## Ti4Cu2O [Fd-3m]
DFT-r2SCAN results
bulk modulus: 166 GPa

## ZnIn2O4 [Pnma]
DFT-r2SCAN results
bulk modulus: 117 GPa

## CuZn3Al12 [P4/mmm]
DFT-r2SCAN results
bulk modulus: 93 GPa

## orthorhombic Cu2GeS2Te [Imm2, No. 44]
PET-OMAD-S (machine-learned potential) results
bulk modulus: 71 GPa

## monoclinic Ca2PdGa2 [C2/m, No. 12]
DFT-r2SCAN results
bulk modulus: 55 GPa

## trigonal ScRh3Zn2 [P-3m1, No. 164]
DFT-r2SCAN results
bulk modulus: 176 GPa

## tetragonal Zr3As [P4_2/n, No. 86]
DFT-r2SCAN results
bulk modulus: 124 GPa

## CoPd4Cu3 [Im-3m]
DFT-r2SCAN results
bulk modulus: 177 GPa

## tetragonal Ti8Ni3Pd [P4/mmm, No. 123]
DFT-r2SCAN results
bulk modulus: 152 GPa

## orthorhombic SrPdIn2 [Cmcm, No. 63]
DFT-r2SCAN results
bulk modulus: 52 GPa

## tetragonal Be2SiC2 [P-4m2, No. 115]
r²SCAN+rVV10 results
bulk modulus: 220 GPa

## RbK4AgO2Te [P4/mmm]
DFT-PBEsol results
bulk modulus: 24 GPa

## monoclinic Cu2TiSTe2 [C2/m, No. 12]
PET-OMat-S (machine-learned potential) results
bulk modulus: 42 GPa

## tetragonal Al5As4Sb [I-4m2, No. 119]
PET-OMat-S (machine-learned potential) results
bulk modulus: 63 GPa

## monoclinic P20S3 [Pc, No. 7]
r²SCAN+rVV10 results
bulk modulus: 30 GPa

## monoclinic Mn3(AsO4)2 [P2_1/c, No. 14]
r²SCAN+U results
bulk modulus: 80 GPa

## monoclinic Be4MnO5 [P2_1, No. 4]
r²SCAN+U results
bulk modulus: 194 GPa

## diaspore (AlO(OH)) [Pnma]
PET-OMAD, Reuss's bound at 300 K, on a structure that the potential relaxed and DFT didn't results
bulk modulus: 151 GPa
experiment: bulk modulus 145.3 GPa (ultrasonics by Haussühl)

## half-Heusler MgAuSn
DFT-r2SCAN results
bulk modulus: 80 GPa

## rhombohedral Ba2AgGa [R3m, No. 160]
r²SCAN+rVV10 results
bulk modulus: 14 GPa

## orthorhombic Ba2Bi2O7 [Imma, No. 74]
DFT-PBEsol results
bulk modulus: 109 GPa

## rhombohedral Mg2ZnRuO6 [R3, No. 146]
DFT-r2SCAN results
bulk modulus: 144 GPa

## orthorhombic Mn3Ga3C [Pbcm, No. 57]
DFT-PBEsol results
bulk modulus: 151 GPa

## Cs5SiP3 [Pnma]
r²SCAN+rVV10 results
bulk modulus: 19 GPa